Simulation summary

- ScGaAl2O6 [R3]: GGA-PBE (remark: doubtful) hole mass (harmonic mean over directions) 1.099 m_e
- YCuIn [#189]: r²SCAN volume 20.9 Å³/atom
- Na2Sn2O5 [#63], temperature: 300: Boltzmann equation in r2SCAN mean lattice thermal conductivity in r2SCAN at 300 K 6.23 W/(m K), lattice thermal conductivity in its worst direction at 300 K by the Boltzmann equation in r2SCAN 2.64 W/(m K), ratio of the best direction's lattice thermal conductivity to the worst's at 300 K by the Boltzmann equation in r2SCAN 4.64, mean width of the phonons, as a share of their frequency, in r2SCAN at 300 K 2.3 %, share of the lattice thermal conductivity that is tunnelling between modes at 300 K by the Boltzmann equation in r2SCAN 6 %
- zinc-blende ZnS [#216], uniaxial strain ε = -1% along [111]: AM05 calculated band gap 2.39 eV; vs expt.: unstrained ZnS (cubic, F-43m): band gap 3.8 eV (single crystal)
- RuCoSi [#216]: PET-OMat-S (machine-learned potential) (remark: without LO-TO splitting) highest zone-center phonon frequency 290 cm-1
- perovskite BaZrS3 [#62]: r²SCAN (remark: doubtful) static dielectric constant 25.2; vs expt.: static permittivity 80 (distorted perovskite (GdFeO3 type), single crystal, impedance spectroscopy)
- AlB2 [#191]: r²SCAN lowest optical vibration at Γ 300 cm⁻¹, highest vibration at Γ, without the longitudinal shift 987 cm⁻¹; vs expt.: highest zone-centre phonon 980 cm⁻¹ (hexagonal AlB2-type, Raman scattering)
- ReTcCl8 [#7]: r2SCAN+rVV10 density 3.96 g/cm³, energy above competing phases 11 meV/atom, cohesive energy 3.47 eV/atom